DFT results

PBEsol+DMFT gives Pd$_3$Co (P4/nmm) an electronic heat capacity coefficient γ of 71.48 mJ/(mol K²).
r²SCAN predicts that Mg$_2$Ca$_7$N$_6$ (C2/m) has a vibrational entropy (50 K) of 20 J/(mol K), a vibrational entropy (100 K) of 76 J/(mol K), a vibrational entropy (200 K) of 213 J/(mol K), a vibrational entropy (298 K) of 327 J/(mol K), a vibrational entropy (600 K) of 564 J/(mol K) and a vibrational entropy (1000 K) of 750 J/(mol K).
r²SCAN gives Au$_2$Ca$_2$SbAs (P3m1) an energy above hull of 22 meV/atom, a cohesive energy of 3.67 eV/atom, a states at Fermi level of 0.06 per eV per atom, an unenhanced Sommerfeld coefficient of 0.90 mJ/(mol K²), a density of 7.77 g/cm³ and a formation energy with spin-orbit coupling of -0.943 eV/atom.
PBEsol+DMFT gives the (100) surface of SrCoNiP2 (I-4m2) (5.7 Å film) an electronic heat capacity coefficient γ of 9.160 mJ/(mol K²).
r²SCAN predicts that Nb$_7$BaO$_9$ (P4/mmm) has a vibrational entropy (50 K) of 17 J/(mol K), a vibrational entropy (100 K) of 78 J/(mol K), a vibrational entropy (200 K) of 223 J/(mol K), a vibrational entropy (298 K) of 347 J/(mol K), a vibrational entropy (600 K) of 609 J/(mol K) and a vibrational entropy (1000 K) of 818 J/(mol K).
As measured, Pd3Hf (P63/mmc) has a formation enthalpy of -354 kJ/mol, or -0.917 eV per atom. r²SCAN gives Pd$_3$Hf (R$\bar{3}$m) an energy above hull of 13 meV/atom, a cohesive energy of 5.53 eV/atom, a states at Fermi level of 0.27 per eV per atom, an unenhanced Sommerfeld coefficient of 2.52 mJ/(mol K²), a density of 13.08 g/cm³ and a formation energy with spin-orbit coupling of -0.867 eV/atom.
Experimentally, Nb3S4 (P63/m) has a Sommerfeld coefficient of 13.58 mJ/(mol K²). r²SCAN predicts that Nb3S4 (P63/m) has a superconducting gap of 1.2 meV, a gap spread of 60 %, a London penetration depth of 160 nm, a coherence length of 19 nm, a Sommerfeld coefficient with phonon enhancement of 18 mJ/(K² mol of formula units) and a states of both spins at Fermi level of 0.61 per eV per atom.
r²SCAN gives Pt$_3$PdZr$_4$ (Pm) an energy above hull of 8 meV/atom, a cohesive energy of 6.55 eV/atom, a states at Fermi level of 0.65 per eV per atom, an unenhanced Sommerfeld coefficient of 12.16 mJ/(mol K²), a density of 11.49 g/cm³ and a formation energy with spin-orbit coupling of -1.065 eV/atom.
r²SCAN gives Ga$_4$Zn$_3$NiCa$_2$ (P$\bar{4}$m2) an energy above hull of 69 meV/atom, a cohesive energy of 2.84 eV/atom, a states at Fermi level of 0.41 per eV per atom, an unenhanced Sommerfeld coefficient of 9.7 mJ/(mol K²) and a density of 5.60 g/cm³.
r²SCAN gives Ca3Pd2Al3 (Pnma) an energy above hull of 52 meV/atom, a cohesive energy of 3.76 eV/atom, a states at Fermi level of 0.48 per eV per atom, an unenhanced Sommerfeld coefficient of 8.96 mJ/(mol K²) and a density of 3.79 g/cm³.
r2SCAN+rVV10, harmonic, at constant volume gives pyrite-type zinc diselenide (ZnSe2) (Pa$\bar{3}$) a harmonic heat capacity at 298 K by r2SCAN of 71.7 J/(mol K).
r²SCAN predicts that AuAg$_5$Mg$_4$ (C2/m) has an energy above hull of 31 meV/atom, a cohesive energy of 2.70 eV/atom, a states at Fermi level of 0.27 per eV per atom, an unenhanced Sommerfeld coefficient of 6.4 mJ/(mol K²), a density of 7.81 g/cm³ and a formation energy with spin-orbit coupling of -0.239 eV/atom.
r²SCAN predicts that Y5MgCu4 (P4/mmm) has an energy above hull of 22 meV/atom, a cohesive energy of 3.98 eV/atom, a states at Fermi level of 0.66 per eV per atom, an unenhanced Sommerfeld coefficient of 15.6 mJ/(mol K²) and a density of 5.40 g/cm³.
r²SCAN predicts that SnAl$_3$Y$_4$ (Pmm2) has an energy above hull of 43 meV/atom, a cohesive energy of 4.41 eV/atom, a states at Fermi level of 0.57 per eV per atom, an unenhanced Sommerfeld coefficient of 10.64 mJ/(mol K²), a density of 4.43 g/cm³ and a formation energy with spin-orbit coupling of -0.591 eV/atom.
r²SCAN gives In$_5$PdIr$_4$ (P4/mmm) an energy above hull of 48 meV/atom, a cohesive energy of 4.70 eV/atom, a states at Fermi level of 0.30 per eV per atom, an unenhanced Sommerfeld coefficient of 7.0 mJ/(mol K²), a density of 14.25 g/cm³ and a formation energy with spin-orbit coupling of -0.217 eV/atom.
r2SCAN, harmonic, at constant volume gives AlNb$_2$B$_6$ (P6/mmm) a harmonic heat capacity at 298 K by r2SCAN of 142.2 J/(mol K).
PBEsol+DMFT predicts that a (10-10) film of Hf2AlB6 (about 9 Å thick ({11-20} on the underlying hexagonal axes), with Ti for the outermost Hf) has an electronic heat capacity coefficient γ of 11.628 mJ/(mol K²).
r²SCAN predicts that Zn$_2$Ni$_4$Ca$_3$ (C2/m) has an energy above hull of 0.0 meV/atom, a cohesive energy of 3.31 eV/atom, a states at Fermi level of 0.47 per eV per atom, an unenhanced Sommerfeld coefficient of 9.99 mJ/(mol K²) and a density of 4.91 g/cm³.
r²SCAN predicts that amorphous Co$_{66}$P$_{24}$B$_{10}$ (remark: a learned potential made the glass) has a vibrational entropy at 300 K of 2.95 k_B per atom and a zero-point energy of 49.0 meV/atom.
r²SCAN predicts that Cd$_3$Sr$_5$ (I4/mcm) has an energy above hull of 3 meV/atom, a cohesive energy of 1.79 eV/atom, a states at Fermi level of 0.80 per eV per atom, an unenhanced Sommerfeld coefficient of 15.04 mJ/(mol K²) and a density of 4.08 g/cm³.
r²SCAN predicts that Mo$_5$NbTa$_6$ (Cmmm) has an energy above hull of 17 meV/atom, a cohesive energy of 7.02 eV/atom, a states at Fermi level of 0.84 per eV per atom, an unenhanced Sommerfeld coefficient of 23.6 mJ/(mol K²), a density of 13.62 g/cm³ and a formation energy with spin-orbit coupling of -0.164 eV/atom.
r2SCAN+rVV10 predicts that InAl3Te4 (P63mc) has a vibrational entropy (50 K) of 57.6 J/(mol K), a vibrational entropy (100 K) of 129.6 J/(mol K), a vibrational entropy (200 K) of 235.2 J/(mol K), a vibrational entropy (298 K) of 306.4 J/(mol K), a vibrational entropy (600 K) of 440.8 J/(mol K) and a vibrational entropy (1000 K) of 541.6 J/(mol K).
PBEsol+DMFT gives IrCo (I41/amd) an electronic heat capacity coefficient γ of 10.574 mJ/(mol K²).
r2SCAN+rVV10 gives amorphous Ge34As10Se30Te26 (remark: a learned potential made the glass) a vibrational entropy at 300 K of 5.10 k_B per atom and a zero-point energy of 24.9 meV/atom.